Simulation summary

crystal & symmetry & case & experiment & functional & result \\
\hline
monoclinic Ba4 Bi3 O12 Sb1 & C2/m, no. 12 & - & - & r2SCAN + spin-orbit coupling & magnitude of the valence-band spin splitting 0.00 meV; linear-in-k valence-band spin-splitting parameter 0.00 eV Å; spin splitting Δ_CB 0.00 meV; SOC-induced spin-splitting parameter α (conduction band) 0.00 eV Å \\
double perovskite Ca3WO6 & - & under biaxial strain of +2.4% in the (100) plane & unstrained Ca3WO6 (P21/c): volume = 12.91 Å³/atom (diffraction) & PET-OMat-S (machine-learned potential) & cell volume per atom 13.8 Å³ per atom \\
monoclinic barium tin chloride Ba5SnCl5 & C2/m, no. 12 & 119Sn Mössbauer spectrum & - & r2SCAN+rVV10 & Sn isomer shift relative to CaSnO3 or SnO2 2.02 mm/s; Sn quadrupole splitting 0.51 mm/s; principal component of the electric field gradient at the tin site 5.34 ×10²¹ V/m²; electric field gradient asymmetry η at the tin nucleus 0.98 \\
cubic Ti-Co-Pt-Ga compound TiCoPtGa & F-43m, no. 216 & - & - & r2SCAN meta-GGA & Ga 4s electron count per atom (filled states) 1.2; centroid of the occupied Ga 4s PDOS (E_F = 0) -7.95 eV; Ga 4p electron count per atom (filled states) 2.7; centroid of the occupied Ga 4p PDOS (E_F = 0) -4.11 eV \\
Rb11Ag3O5 & R3m & - & - & r2SCAN+rVV10 & smallest principal value of ħω_p 0.00 eV; ω_p,mid/ω_p,max (principal values) 1; flat-surface solar absorptance 66 %; luminous transmittance in daylight (10 nm film) 87 %; LSPR quality factor −ε′/ε″ (λ = 633 nm) 0.00; reflectivity at 633 nm 8 % \\
monoclinic F1 Te1 Tl2 & C2/m, no. 12 & - & - & r2SCAN+rVV10 & electron effective mass along b 0.50 m0; m_e* (32° from c*) 0.51 m0; electron effective mass at 13° from [10−1] 0.70 m0 \\
trigonal CoC6N6H3 & P-31m, no. 162 & neutral vacant H site (Va_H), 32 atoms per supercell & - & GGA-PBEsol & net μ_spin per cell 1 μB; largest local magnetic moment (spin contribution) 0.223 μB \\
hexagonal Br1 Cl1 Sc1 & P63mc, no. 186 & - & - & HSE06 hybrid DFT & calculated lowest direct bandgap 1.56 eV \\
orthorhombic magnesium hafnium nitride MgHfN2 & Pnma, no. 62 & - & - & r2SCAN meta-GGA & lowest zone-centre optic mode frequency (negative when imaginary) 84.28 cm-1; mean phonon thermal conductivity κ_ph at a temperature of 300 K 25.45 W/mK; κ_l,avg (300 K, no isotope scattering) 25.89 W/mK \\
Ti2FeRh & P4/mmm & - & - & r2SCAN meta-GGA & average interband dielectric loss factor ε″ over the 800–2500 nm band 36 \\
wurtzite-derived Mg2SbN3 & - & holes & - & HSE06 + spin-orbit coupling & S (600 K, doping 1e+18 cm⁻³) 666 μV/K; S (600 K, doping 1e+19 cm⁻³) 469 μV/K; S (600 K, doping 1e+20 cm⁻³) 278 μV/K; S (600 K, doping 1e+21 cm⁻³) 134 μV/K \\
monoclinic Co-Ni compound Co3Ni7 & C2/m, no. 12 & - & - & r2SCAN meta-GGA & fraction of the positive contribution to thermal expansion canceled by modes with negative Grüneisen parameters at 300 K (r2SCAN) 2 %; α_V/3 at 300 K (r2SCAN, full QHA) 11.1 ppm/K; mean linear CTE mismatch with 21 × 10⁻⁶/K at 300 K (r2SCAN) 10.5 ppm/K \\
ferroelectric LiNbO3 & R3c, no. 161 & under biaxial strain of +2% in the (0001) plane & unstrained LiNbO3 (R3c): optical gap = 3.9 eV (single crystal) & HSE06 hybrid DFT & calculated energy gap 4.98 eV \\
RbK3Na2P2 & P3m1 & on the lattice of RbK3Na2As2 & - & HSE06 hybrid DFT & calculated minimum direct energy gap 0.763 eV \\
LaCoSiN & P4/nmm & - & - & r2SCAN meta-GGA & PDOS(E_F) of lanthanum 5d orbitals per eV per atom of La 0.33; PDOS(E_F) of lanthanum 4f orbitals per eV per atom of La 0.064; PDOS(E_F) of cobalt 3d orbitals per eV per atom of Co 0.58; PDOS(E_F) of silicon 3p orbitals per eV per atom of Si 0.16; PDOS(E_F) of nitrogen 2p orbitals per eV per atom of N 0.15 \\
tetragonal chromium germanide Cr5Ge3 & I4/mcm, no. 140 & - & - & PBE+D3 & spin contribution to the Cr magnetic moment 0.71 μB \\
monoclinic magnesium tin iodide Mg2SnI6 & C2/m, no. 12 & - & - & HSE06 hybrid DFT & calculated lowest direct bandgap 3.18 eV; calculated E_g^SOC 2.85 eV; calculated spin-orbit-corrected direct band-gap energy 2.94 eV \\
Sc2AsSb & P4/mmm & (110) surface, 14.0 Å film & - & GGA-PBEsol & electron work function 4.45 eV \\
tetragonal V-Pd-Bi compound VPd9Bi2 & P4/mmm, no. 123 & - & - & r2SCAN meta-GGA & V 3d electron count per atom (filled states) 3.6; centroid of the occupied V 3d PDOS (E_F = 0) -1.89 eV; Pd 4d electron count per atom (filled states) 9.3; centroid of the occupied Pd 4d PDOS (E_F = 0) -2.97 eV; Bi 6s electron count per atom (filled states) 1.7; centroid of the occupied Bi 6s PDOS (E_F = 0) -11.47 eV \\
B2O3-I & - & - & - & r2SCAN meta-GGA & average second-order on-site IFC of B atoms 652 N/m; average second-order on-site IFC of O atoms 490 N/m \\
monolayer BiOCl on HfN(100) & - & - & - & r2SCAN+rVV10 & unrelaxed W_sep 1.07 J/m^2; interfacial spacing 2.70 Å; work function Φ of the contact 2.25 eV; vacuum-level shift ΔE_vac upon sheet adsorption 1.65 eV \\
monoclinic barium gallium protactinium bromide BaGa2PaBr8 & P2/m, no. 10 & - & - & r2SCAN+rVV10 & saturation magnetisation μ_0M_s 0.026 T \\
trigonal Te(10-10) deposited on cubic RuSe2(100) & - & - & - & r2SCAN+rVV10 & work of interfacial separation 0.948 J/m^2; shortest interfacial contact distance 2.57 Å; dipole-induced potential shift at the interface -0.209 eV \\
tetragonal Sc-Co-Ag compound Sc2CoAg & P4/mmm, no. 123 & - & - & r2SCAN meta-GGA & cell volume per atom 17.8 Å³ per atom \\
tetragonal strontium iridium silver germanide Sr2Ir3AgGe4 & P-4m2, no. 115 & - & - & r2SCAN meta-GGA & unscreened intraband plasma energy 3.89 eV; minimum unscreened plasma energy over polarizations 2.67 eV; lowest plasmon energy 14.97 eV; LSPR quality factor −ε′/ε″ (λ = 633 nm) 0.78; solar absorptance at zero transmittance 36 %; light transmittance τ_v of a 10 nm layer 38 % \\
RbNaSe & P4/nmm & - & - & r2SCAN meta-GGA & lowest zone-centre optic mode frequency (negative when imaginary) 60.85 cm-1; ε_∞ (isotropic average) 3.552; isotropically averaged refractive index n(λ → ∞) 1.885; birefringence (n_e − n_o) -0.003 \\
monoclinic cesium scandium thorium telluride Cs3Sc2ThTe6 & C2/m, no. 12 & - & - & r2SCAN+rVV10 & centroid of the occupied Th 5f PDOS (E_F = 0) -2.69 eV; Te 5s electron count per atom (filled states) 1.8; centroid of the occupied Te 5s PDOS (E_F = 0) -11.90 eV; Te 5p electron count per atom (filled states) 4.8; centroid of the occupied Te 5p PDOS (E_F = 0) -3.40 eV \\
Al2.5Ni1.5C3 & R-3m & random alloy & - & r2SCAN meta-GGA & E_f 0.27 eV/atom \\
tetragonal magnesium ruthenium germanide MgRu2Ge2 & P4/mbm, no. 127 & - & - & r2SCAN meta-GGA & NN Ru–Ge separation 2.53 Å; NN Mg–Ge separation 2.74 Å \\
AgNiInF6 & P-31c & - & - & r2SCAN+U & square root of the c-axis mean-square displacement (MSD) of Ag at 298 K 0.122 Å; Ag RMS displacement ⊥ c at 298 K 0.133 Å; square root of the c-axis mean-square displacement (MSD) of Ni at 298 K 0.136 Å; Ni RMS displacement ⊥ c at 298 K 0.101 Å; square root of the c-axis mean-square displacement (MSD) of In at 298 K 0.142 Å; In RMS displacement ⊥ c at 298 K 0.100 Å \\
filled skutterudite LaFe4Sb12 & - & - & - & r2SCAN meta-GGA & mean net atomic charge of La from Bader analysis 1.49 e; mean net atomic charge of Fe from Bader analysis -0.05 e; mean net atomic charge of Sb from Bader analysis -0.11 e \\
MgMnP2O7 & C2 & - & - & r2SCAN+U & principal component of the electric field gradient at the magnesium site 0.89 ×10²¹ V/m²; electric field gradient asymmetry η at the magnesium nucleus 0.00; magnitude of C_Q(Mg) 4.28 MHz; highest-frequency Mg NQR line 1.28 MHz; principal component of the electric field gradient at the manganese site 7.17 ×10²¹ V/m²; electric field gradient asymmetry η at the manganese nucleus 0.19 \\